Calculated properties

Ga₂AlN₂Sb (No. 186) was studied in r2SCAN+D3(BJ), where its mean atomic volume equals 16.1 Å3/atom.

Cr2FeC (Pnma) was studied in r2SCAN meta-GGA, where its mean atomic volume equals 10.1 Å3/atom.

Within r2SCAN meta-GGA, huntite-type ErAl₃(BO₃)₄ is found to have a mean atomic volume of 8.9 Å3/atom. In the lab, it shows a volume of 8.99 Å³/atom (296 K, diffraction).

Within rSCAN, simple cubic Sb is found to have a mean atomic volume of 29.7 Å3/atom. In the lab, it shows a volume of 31.55 Å³/atom (diffraction).

Within r2SCAN meta-GGA, Mo2N (Fd-3m) is found to have a mean atomic volume of 12.0 Å3/atom. In the lab, Mo2N (I41/amd) shows a volume of 11.76 Å³/atom (diffraction).

Cs₂CoVS₄ (No. 70) was studied in r2SCAN+rVV10, where its mean atomic volume equals 28.5 Å3/atom.

Within r2SCAN meta-GGA, Nb3In (P4/mmm) is found to have a mean atomic volume of 18.9 Å3/atom. As measured, Nb3In (Pm-3n) has a volume of 18.64 Å³/atom (diffraction).

Within r2SCAN+rVV10, Mn₃AlAs₃ (No. 20) is found to have a mean atomic volume of 20.9 Å3/atom.

KNiAu₃C₆N₆ (No. 149) was studied in BEEF-vdW, where its mean atomic volume equals 19.8 Å3/atom.

HfZrN₂ (No. 141) was studied in SevenNet-0 (machine-learned potential), where its mean atomic volume equals 12.0 Å3/atom.

Sc₃InN₄ (No. 221) (-1% axial strain in the [111] direction) was studied in MACE-MPA-0+D3(BJ) (machine-learned potential), where its mean atomic volume equals 11.5 Å3/atom.

Ba3Zr2PbO9 (P-3m1) (-0.75% biaxial strain in the (0001) plane) was studied in r2SCAN meta-GGA, where its mean atomic volume equals 15.0 Å3/atom.